{"formula": "BaZnAsF", "sg": "P4/nmm, tetragonal", "xc": "r²SCAN", "static dielectric constant": 16.4}
{"formula": "In3AsS3", "sg": "Cm", "xc": "r²SCAN and r²SCAN+rVV10", "static dielectric constant": 13.2}
{"formula": "BaCaMgSb2", "sg": "Cmc21", "xc": "r²SCAN and r²SCAN+rVV10", "static dielectric constant": 16.6}
{"formula": "PS3F", "sg": "Pc, monoclinic", "xc": "r²SCAN and r²SCAN+rVV10", "static dielectric constant": 4.7}
{"formula": "Cd4Be3Si3O12Se", "sg": "P-43n, cubic", "xc": "r²SCAN", "static dielectric constant": 7.7}
{"formula": "Ca2VO3", "sg": "P-3m1, trigonal", "xc": "r²SCAN+U and HSE06", "static dielectric constant": 10.8}
{"formula": "Hf(SeO3)2", "sg": "P21/c, monoclinic", "xc": "r²SCAN", "static dielectric constant": 12.2}
{"formula": "K2NaGaP2", "sg": "Ibam, orthorhombic", "xc": "r²SCAN and r²SCAN+rVV10", "static dielectric constant": 10.8}
{"formula": "β-Rb2CO3", "xc": "r²SCAN", "static dielectric constant": 6.4, "experiment": "Rb2CO3 (P21/c): static permittivity 6.7 (292 K, at 167 kHz)"}
{"formula": "Ba2ZnSi2O7", "sg": "C2/c, monoclinic", "xc": "revPBE", "static dielectric constant": 11.2, "experiment": "static permittivity 8.09 (polycrystal, microwave measurement at 12.5 GHz)"}
{"formula": "BaMn2P2", "sg": "I4/mmm, tetragonal", "xc": "PBEsol+U", "static dielectric constant": 24.9}
{"formula": "ordered CaAs0.5P3.5", "sg": "P1, triclinic", "xc": "GGA-PBEsol", "remark": "doubtful", "static dielectric constant": 13.8}
{"formula": "Sr3TiMo2O9", "sg": "C2, monoclinic", "xc": "r²SCAN+U and PBEsol+U", "static dielectric constant": 41.2}
{"formula": "CaNbO4", "sg": "P-1, triclinic", "xc": "r²SCAN", "static dielectric constant": 10.7}
{"formula": "CuAlTe2", "sg": "I-42d", "xc": "r²SCAN+D3(BJ)", "static dielectric constant": 10.0}
{"formula": "PdP2S6", "sg": "C2, monoclinic", "xc": "r²SCAN and r²SCAN+rVV10", "static dielectric constant": 12.3}